formula  space group  system  functional  remark  result  measured
triclinic KLi3PbO4  P-1, #2  -  r²SCAN  -  Pugh's ductility index (B/G) 1.85; longitudinal speed of sound 4.83 km/s; sound velocity v_T (shear mode) 2.71 km/s; average sound velocity 3.02 km/s; T_Debye 389 K; κ_min 1.1 W/m·K  -
tetragonal Mg2Ga5  I4/mmm, #139  -  r²SCAN  -  bulk resistivity times mean free path along the axis where the product is largest 30.3 ×10⁻¹⁶ Ω m²  -
cubic La3Cu3Bi4  I-43d, #220  Mg-for-La substitution  HSE  -  acceptor ionization energy (0/-1) 0.01 eV; (0/-1) CTL below the CBM 0.52 eV  -
orthorhombic Sc6RuCu5  Cmmm, #65  -  r²SCAN  -  ε_2^inter(3 eV) 8.5; ε_2^inter(5 eV) 8.4  -
Sr2Zn4In3Ga  P-4m2  -  r²SCAN  -  bulk resistivity times mean free path along the axis where the product is largest 16.8 ×10⁻¹⁶ Ω m²  -
Sc2RuIn  P4/mmm  at 4.5 GPa  r²SCAN  -  mean atomic volume 18.6 Å³ per atom  Sc2RuIn (P4/mmm) at ambient pressure: volume = 19.23 Å³/atom (293 K, diffraction)
YPd6Zn5  Cmmm  -  r²SCAN  -  volume-normalized absorption cross section of a small nanosphere in water (400–700 nm) 19 μm²/μm³; volume-normalized absorption cross section of a small nanosphere in water (700–1350 nm) 4.8 μm²/μm³  -
Ge3TeSe2  Cmc21  -  r2SCAN+rVV10  -  effective mass of electrons in the layer plane 0.53 m_e; electron effective mass for density of states calculations 0.57 m_e; 300 K effective density of conduction-band states N_C 1.1e+19 per cm³; energy separation to the next conduction band 0.33 eV; hole effective mass m_p* 0.62 m_e; in-plane hole effective mass 0.70 m_e  -
tetragonal LiDy2CuO2Se2  P-4m2, #115  -  r2SCAN shifted to the HSE06 gap  -  index of refraction at 589 nm for light polarized perpendicular to the c-axis 2.60; refractive index along the c axis at 589 nm 2.47  -
amorphous Si59Y41 oxynitride with 29% N  -  -  r²SCAN  a learned potential made the glass  formation energy per atom -2.705 eV/atom  -
rhombohedral InSn3I8  R-3m, #166  -  r2SCAN+rVV10  -  E_form -0.51 eV/atom  -
cubic PbS2  Pa-3, #205  -  r²SCAN  -  E_form -0.41 eV/atom  -
hexagonal BaTaSe3  P63/mmc, #194  -  G0W0 from r2SCAN  -  τ_e at 2 eV (G₀W₀) 4.3 fs; λ_IMFP of electrons at an energy of 2 eV (G0W0) 1.4 nm; λ_IMFP of electrons at an energy of 5 eV (G0W0) 1.0 nm; quasihole lifetime at 2 eV from one-shot GW 5.1 fs; hot-hole inelastic mean free path λ_h at 2 eV from one-shot GW 1.9 nm  -
face-centered cubic Pt(100) deposited on orthorhombic TiSi(210), lattice match 4  -  -  r2SCAN+rVV10  -  ideal work of separation (W_sep) 4.79 J m⁻²; shortest film–substrate distance 2.24 angstrom; ΔΦ (Pt relative to TiSi) 1.35 eV  -
orthorhombic TaNiSe5  Cmcm, #63  -  HSE  -  calculated energy band gap 0.00 eV  -
tetragonal BaAuGaSe3  P4cc, #103  -  r2SCAN+rVV10  -  mean atomic volume 26.6 Å³ per atom  -
trigonal LiMgAlH6  P321, #150  -  r²SCAN  -  E_above_hull 0.0 meV atom⁻¹; atomisation energy per atom 2.57 eV/atom; density 1.35 g/cc  -
orthorhombic Au2ScRuO6  Imma, #74  -  r2SCAN+rVV10  -  net magnetization 0.00 μ_B/atom  -
rhombohedral MgAl2Se4  R-3m, #166  vacant Mg site  r2SCAN+rVV10 with HSE06 band edges  further charges may be stable  (+1/0) CTL above the VBM 0.14 eV; donor ionization energy (+1/0) 1.94 eV; (-1/-2) CTL above the VBM 1.24 eV; (-1/-2) CTL below the CBM 0.84 eV  -
monoclinic LiAlSi2O6  C2/c, #15  -  rVV10  -  calculated lowest direct bandgap 5.36 eV  -
tetragonal La2O2Te  I4/mmm, #139  -  r²SCAN  -  band-gap shift per unit pressure 21.6 meV/GPa; calculated volume deformation potential of the band gap a_V -1.54 eV; calculated dE_g^dir/d ln V -0.51 eV; bulk modulus 71.1 GPa  -
Co4Pt5  I4/mmm  (100) surface, ending in half a plane of Co2Pt over Co2Pt  r²SCAN  -  electron work function 4.57 eV  -
hexagonal HfV4S8  P63/mmc, #194  -  HSE  -  calculated lowest direct bandgap 1.21 eV; calculated band gap including spin-orbit coupling 1.19 eV  -
LaGa2 on 6H-SiC(000-1)  -  -  r²SCAN  -  areal energy density of the interface 1.85 J m⁻²  -